Computed values

r²SCAN run on In₆Ni₄Y [I-42m] finished: indium 5p occupation number per atom = 2.2, In 5p-band center vs. EF (occupied states) = -3.09 eV
r²SCAN run on CdHg₇H₁₂ [P-1] finished: average net Bader charge per Hg atom = -0.02 e, average net Bader charge per Cd atom = 0.33 e, average net Bader charge per H atom = -0.01 e
HSE run on ScCe₂Tl₃S₆ [C2/m] finished: calculated Eg^dir = 2.44 eV
r2SCAN+rVV10 run on Cd4SeS3 [Pmn21] finished: total magnetic moment per atom = 0.00 μB per atom
r²SCAN run on In5GaS8 [I-4], at 4 GPa finished: cell parameter a = 8.834 Å, lattice parameter c = 7.665 Å, crystallographic density Dx = 4.999 g/cm3, average distance from each atom to its closest neighbor = 2.467 Å, shortest center-to-vertex distance in the In coordination polyhedron = 2.504 Å, maximum distance from In to its first-shell neighbors = 2.839 Å
r2SCAN with HSE06 band edges run on LaPb₃ deposited on O-terminated diamond(100) (remark: this method failed its lab check) finished: n-type Schottky barrier = 4.75 eV, p-type Schottky barrier = 0.55 eV
r2SCAN+rVV10 run on MnSr₅S₆ [C2/m] finished: electron effective mass in a direction tilted 4 degrees from the c axis = 0.58 m₀, electron effective mass perpendicular to that direction = 0.51 m₀
SCAN run on GaV4S8 [F-43m] finished: bulk modulus = 80 GPa [lab value: bulk modulus 116.3 GPa (single crystal, 295 K, single-crystal synchrotron X-ray diffraction in a diamond anvil cell)]
r²SCAN run on CrW₄Ta [P4/mmm] finished: abs(CQ) for Cr = 6.63 MHz, position of the highest-frequency peak in the chromium NQR spectrum = 3.31 MHz
r2SCAN+U+rVV10 run on NH4MnCl3 [P21/c] finished: electron effective mass along a = 5.3 m₀, effective electron mass in the b direction = 6.6 m₀
r2SCAN+U run on MgCr2O4 [Cmcm] finished: total magnetic moment per atom = 0.00 μB per atom
r²SCAN run on InGaZnO4 [P2/m], interstitial F next to interstitial F, an ordered alloy finished: metastable (0/−) defect level above the top of the valence band = 0.88 eV, metastable (−/2−) defect level above the top of the valence band = 0.98 eV
GGA-PBEsol run on Ba₄SnGeBi₄ [Cm], +2.4% biaxial strain in the (010) plane finished: elastic strain energy = 6.245 meV per atom, average in-plane stress (σxx + σyy)/2 (tensile > 0) = 1.050 GPa
r²SCAN run on GdHSe [P-6m2] finished: average on-site plus induced spin moment μs per Gd = 7 μB
r2SCAN+rVV10 run on Ba3Pt2Bi7 [P2/m] finished: calculated bandgap energy = 0.00 eV
PET-OMAD-S (machine-learned potential) run on BeZn2SeTe2 [P3m1] (remark: without LO-TO splitting) finished: ω_max(Γ) = 508 cm-1
r²SCAN run on Si₈Se₃S [Cm] (remark: doubtful: it includes the strain energy of another functional's geometry) finished: mixing enthalpy with respect to Cmcm Si₂Se and Cmcm Si₂S = -0.051 meV per atom
r2SCAN+rVV10 run on La₆P₃TeS₂ [C2/m] finished: absorptive part of the interband relative permittivity at 3 eV = 4.9, absorptive part of the interband relative permittivity at 5 eV = 7.6
r²SCAN run on AuAg₂Pt₃ [P-3m1] finished: worst-axis ρ0λ = 17.1 ×10⁻¹⁶ Ω m²
r2SCAN shifted to the HSE06 gap run on SrV2O6 [Pnma] finished: index of refraction for a-polarized light (589 nm) = 2.25, b-axis refractive index at 589 nm = 2.15, c-axis refractive index at 589 nm = 2.26
r2SCAN+rVV10 run on P-3m1 Ti2O(0001) on F-43m AlSb(100), fit 4 finished: shortest nearest-neighbour distance across the interface = 2.64 Å, dipole-induced potential shift at the interface = 0.418 eV
r2SCAN with HSE06 band edges run on monoclinic AlGaO₃ [C2/m], nitrogen-on-oxygen substitution, site 4i at 0.5 0 0.24 finished: (+/0) defect level above the top of the valence band = 1.27 eV, (+/0) defect level below the bottom of the conduction band = 3.87 eV, (0/−) defect level above the top of the valence band = 3.14 eV, (0/−) defect level below the bottom of the conduction band = 1.99 eV
r2SCAN+rVV10 run on SrRuP [P4/nmm] finished: abs(CQ) for Ru = 55.1 MHz, position of the highest-frequency peak in the ruthenium NQR spectrum = 16.5 MHz, EFG tensor eigenvalue Vzz for P = -1.06 ×10²¹ V/m², asymmetry parameter of the electric field gradient at P = 0.00
r2SCAN+rVV10 run on InSb₂Te [P4/mmm] finished: bulk modulus = 57 GPa
HSEsol run on PtCo [Pmma] (remark: not the ground state) finished: V/N = 13.7 Å³/atom [lab value: PtCo (P4/mmm): volume 13.34 Å³/atom (diffraction)]
DFT-LDA run on Cd₄SSeTe₂ [Amm2] finished: hole effective mass mh* harmonically averaged over directions = 0.118 m₀, maximum zone-centre vibrational frequency of the computational cell = 257.1 cm-1
HSE run on Al₂(SO₄)(OH)₃Cl·6H₂O [C2/c], (11-1) surface, outermost layer O (out of OH₂), subsurface H, 2 H (out of OH₂) and H, from the bulk band edges finished: surface electron affinity (EA) = 1.35 eV
r²SCAN run on Zn₄CoTi₅ [P4/mmm] finished: enthalpy of formation = -0.26 eV/atom
r²SCAN run on WSc₂B₆ [P6/mmm] finished: stiffness coefficient c11 = 614 GPa, stiffness coefficient c12 = 48.4 GPa, stiffness coefficient c13 = 119 GPa, stiffness coefficient c33 = 422 GPa, stiffness coefficient c44 = 249 GPa
r²SCAN run on ZnMgGe [P6₃/mmc] finished: V/N = 18.6 Å³/atom
r²SCAN run on MnCu₄Si₂S₇ [P1], neutral vacancy on the sulfur sublattice (site 2 of 4), 28-atom cell, from the pure elements finished: formation energy E_f = 2.96 eV
r²SCAN run on LaMg3 [Fm-3m] finished: highest lattice vibrational frequency = 230 cm-1, first moment of the normalized phonon density of states = 160 cm-1, Debye temperature from the mean lattice vibrational frequency = 307 K, widest gap in the phonon density of states = 49 cm-1, E_ZPE = 29.8 meV per atom, isochoric specific heat capacity (298 K) = 0.446 J/(g K)